DFT results

melt-quenched amorphous As41Ge22S37 was studied in r2SCAN+rVV10 (remark: a learned potential made the glass; this method failed its lab check; its conductivities tend to be low), where its Allen-Feldman thermal conductivity (600 K) equals 0.189 W/(m K).
Within r2SCAN+rVV10 with HSE06 band edges, Sc5Ge3(0001)/SrZn2P2(0001) (remark: this method failed a lab check: a barrier's change between two metals on one substrate) is found to have an electron barrier of 0.64 eV and a hole barrier of 0.80 eV.
GaVO3 (Pnma) was studied in r2SCAN+U, where its magnetisation equals 0.47 T.
hcp Lu was studied in r2SCAN meta-GGA, where its net moment equals 0.58 μB per atom.
Mn2Au (I4/mmm) was studied in r2SCAN meta-GGA, where its volume equals 15.6 Å³ per atom. As measured, Mn2Au (I4/mmm) has a volume of 15.76 Å³/atom (diffraction).
Within r2SCAN meta-GGA, SrFe3Ge2 (P63/mmc) is found to have a field gradient Vzz (Sr) of -2.94 ×10²¹ V/m², a field gradient's asymmetry (Sr) of 0.00, a quadrupole coupling size (Sr) of 21.7 MHz, a highest NQR line (Sr) of 3.61 MHz, a field gradient Vzz (Ge) of 1.85 ×10²¹ V/m² and a field gradient's asymmetry (Ge) of 0.00.
Within DFT (PBEsol), Bi2TlO4F (C2/m) (using the Bi2InO4F cell parameters) is found to have a static permittivity of 34.3.
Sr4In3Ga (Pmm2) was studied in r2SCAN meta-GGA, where its computed band gap equals 0.00 eV.
N incorporated on the Se sublattice (NSe) in monoclinic Ga2Se3 (Wyckoff site 4a, (x, y, z) = (0.16, 0.08, 0.38), atomic chemical potentials minimizing the defect formation energy) was studied in r2SCAN with HSE06 band edges (remark: further charges may be stable), where its formation energy with Fermi level in mid gap equals 1.78 eV.
Mg2CdAs2 (P3m1) was studied in r2SCAN meta-GGA, where its volume equals 21.7 Å³ per atom.
PdCu2 (I4/mmm) was studied in r2SCAN meta-GGA, where its elastic constant (C11) equals 186 GPa, its elastic constant (C12) equals 156 GPa, its elastic constant (C13) equals 167 GPa, its elastic constant (C33) equals 185 GPa, its elastic constant (C44) equals 105 GPa and its elastic constant (C66) equals 107 GPa.
Within r2SCAN meta-GGA, YMgSn3 (Pbcm) is found to have a plasma frequency of 4.24 eV, a rms Fermi velocity of 6.10 ×10⁵ m/s, a resistivity times mean free path of 18.8 ×10⁻¹⁶ Ω m², a lowest plasma frequency of 3.21 eV, a highest plasma frequency of 4.89 eV and a resistivity times mean free path along best axis of 16.1 ×10⁻¹⁶ Ω m².
Within DFT (PBEsol), CsHO(100) (Pnma) (8.8 Å slab) is found to have a surface electron affinity of 0.81 eV.
MgLiCuSnS4 (I-4) ((001)-plane biaxial strain: +1%) was studied in SevenNet-l3i5 (machine-learned potential), where its energy relative to the unstrained cell equals 0.746 meV/atom and its mean in-plane stress, positive in tension equals 0.542 GPa.
Within r2SCAN meta-GGA, Ti2Ni3CuAl2 (P3m1) is found to have an energy of formation of -0.51 eV per atom.
Within r2SCAN meta-GGA, SrAgZn (Pnma) is found to have a computed band gap of 0.00 eV.
Within an estimate of Ce³⁺'s light (PBEsol ΔSCF and a learned potential's force constants), GdScO3 (Pnma) is found to have an estimated Stokes shift of Ce³⁺ of 0.47 eV and an estimated width of each of Ce³⁺'s two emission bands at 300 K of 275 meV.
Within r2SCAN+rVV10, NH4Be2(BO3)F2 (R3) is found to have a gap slope with pressure of 187 meV/GPa, a computed gap slope with log volume of -6.30 eV, a computed least direct gap slope with log volume of -6.48 eV and a hydrostatic bulk modulus of 33.6 GPa.
Ruddlesden–Popper K2SrTa2O7 (pressure: 6 GPa) was studied in DFT (PBEsol), where its lowest optical phonon at the zone centre (negative if imaginary) equals 68.63 cm⁻¹, its mean electronic relative permittivity equals 4.234, its long-wavelength refractive index (mean over directions) equals 2.058 and its birefringence (extraordinary less ordinary index) equals -0.118.
Within r2SCAN meta-GGA, CaZn6Si2 (P4/mmm) is found to have a plasma frequency of 5.98 eV, a rms Fermi velocity of 9.67 ×10⁵ m/s, a resistivity times mean free path of 14.3 ×10⁻¹⁶ Ω m², a lowest plasma frequency of 5.65 eV, a highest plasma frequency of 6.59 eV and a resistivity times mean free path along best axis of 11.7 ×10⁻¹⁶ Ω m².
MgMo2O5 (Cmcm) was studied in r2SCAN+U, where its electrons per atom (filled shells, Mo 4d) equals 3.7, its band centre from the valence band top (filled shells, Mo 4d) equals -3.88 eV, its electrons per atom (filled shells, O 2p) equals 5.0 and its band centre from the valence band top (filled shells, O 2p) equals -4.12 eV.
Within HSE06 hybrid DFT, MgTiN2(11-20) (R-3m) (7.5 Å slab) is found to have a computed band gap of 1.61 eV.
Within r2SCAN meta-GGA, TaNi2P (Pnma) is found to have a mean interband ε2 from 800 to 2500 nm of 41.
Within HSE06 hybrid DFT, the Al–La complex (AlSi–LaZr) in zircon-type ZrSiO4 is found to have a transition level above valence band (-1/-2) of 1.07 eV and a transition level below conduction band (-1/-2) of 5.38 eV.